Computed values

compound	space group	case	experiment	method	result
Cu2Au2Zn	C2/m, no. 12	-	-	r2SCAN	volume 14.4 Å3/atom
TaRhSn	F-43m, no. 216	(3 3 1) surface plane, a half-occupied layer of Ta termination above Rh, from the bulk band edges	-	r2SCAN	surface EA 3.92 eV
CsNd2Ag3Te5	Cmcm	-	volume = 31.85 Å³/atom (293 K, diffraction)	r2SCAN+rVV10	volume 31.9 Å3/atom
Sr3AlAs3	Cmce, no. 64	calculated at 600 K	-	r2SCAN+rVV10	lattice thermal conductivity κ_L 0.99 W m⁻¹ K⁻¹; lattice thermal conductivity κ_pure of isotopically pure material 0.99 W m⁻¹ K⁻¹; lattice thermal conductivity at a grain size of 100 nm 0.82 W m⁻¹ K⁻¹; phonon thermal diffusivity 0.69 mm²/s; constant-volume volumetric heat capacity ρc_v 1.44 MJ/(m³ K); heat-capacity-weighted anharmonic phonon linewidth as a percentage of frequency 3.2